DFT results

PBEsol run on Ba4Bi3LiO12 [Im-3m], +1% uniaxial strain parallel to [111] finished: volume = 15 Å³/atom
r2SCAN+rVV10 run on Ba6AuP2N [P21/c] finished: volume = 34 Å³/atom
r2SCAN run on Hg2S3Zn [Cmc21] finished: volume = 24 Å³/atom
r2SCAN run on HfNb2Si2Zr [I4mm] finished: volume = 18 Å³/atom
PBEsol run on BaCoRhSb2 [I-4m2] finished: volume = 23 Å³/atom
r2SCAN run on Co2Cu3Zr3 [P-62m] finished: volume = 16 Å³/atom
r2SCAN run on LaRuGa5 [P4/mmm] finished: volume = 20 Å³/atom
r2SCAN run on distrontium iridium tetroxide (Sr2IrO4) [P4/mmm], biaxial ε∥ = -1%, (100) plane finished: volume = 16 Å³/atom; vs expt.: unstrained Sr2IrO4 (I41/acd): volume 13.89 Å³/atom (diffraction)
SevenNet-l3i5+D3(BJ) (machine-learned potential) run on C4H12Br6O4Ta2 [P-1], biaxial ε∥ = -3%, (001) plane (remark: doubtful: it relaxed to a cell whose proportions differ from the given one's by over 8%) finished: volume = 14 Å³/atom; vs expt.: unstrained C4H12Br6O4Ta2 (P-1): volume 14.38 Å³/atom (100 K, diffraction)
r2SCAN+rVV10 run on KLi2AsSe4 [I-42m] finished: volume = 25 Å³/atom
r2SCAN run on calcium hexafluorosilicate (CaSiF6) [Fm-3m] finished: volume = 15 Å³/atom
r2SCAN+rVV10 run on Li4NpSc3Te8 [R-3m] finished: volume = 27 Å³/atom
SevenNet-l3i5 (machine-learned potential) run on Nb4InC2O [P-6m2] finished: volume = 14 Å³/atom
MS1 run on AuPd3 [I4/mmm] finished: volume = 15 Å³/atom
vdW-DF2 run on Sc3PdAl3Si2 [P-62m] finished: volume = 18 Å³/atom
HSE06 run on Cu4As [I4/m], +2.4% uniaxial strain along [110] finished: volume = 13 Å³/atom
N12 run on Au2GaS3 [Cc] finished: volume = 22 Å³/atom
r2SCAN run on C3Nb2Zr2 [C2/m] finished: volume = 14 Å³/atom
r2SCAN run on CaFeLa4 [P21/m] finished: volume = 35 Å³/atom
PBEsol run on InMg3Ni2Rh2 [Fmmm] finished: volume = 14 Å³/atom
HSE06 run on BaSrWMoO8 [I-4] finished: volume = 16 Å³/atom
r2SCAN run on S2Se3SnY6 [C2/m] finished: volume = 24 Å³/atom
r2SCAN+U run on FeKO8Tc2 [C2/m] finished: volume = 17 Å³/atom
optB86b-vdW run on indium monosulfide (InS) [P63/mmc] finished: volume = 27 Å³/atom; vs expt.: InS (Pnnm): volume 23.29 Å³/atom (diffraction)
r2SCAN+rVV10 run on Br4I2TeTl2 [I4/m] finished: volume = 35 Å³/atom
r2SCAN+rVV10 run on Br4PuSc [P-1] finished: volume = 30 Å³/atom
PET-OMat-S (machine-learned potential) run on PPdZr [P-62m] finished: volume = 16 Å³/atom
r2SCAN+rVV10 run on TlSc4S6 [Cmcm] finished: volume = 21 Å³/atom
r2SCAN run on ringwoodite (magnesium orthosilicate), biaxial ε∥ = -3.6%, (001) plane finished: volume = 9 Å³/atom; vs expt.: unstrained Mg2SiO4 (Fd-3m): volume 9.36 Å³/atom (diffraction)
LDA run on Ba3GaO [Pm-3m] finished: volume = 30 Å³/atom
PBEsol run on V [Fddd] finished: volume = 13 Å³/atom; vs expt.: V (Im-3m): volume 13.83 Å³/atom (298 K, diffraction)
AM05 run on CdTe6Zn5 [P31m] finished: volume = 30 Å³/atom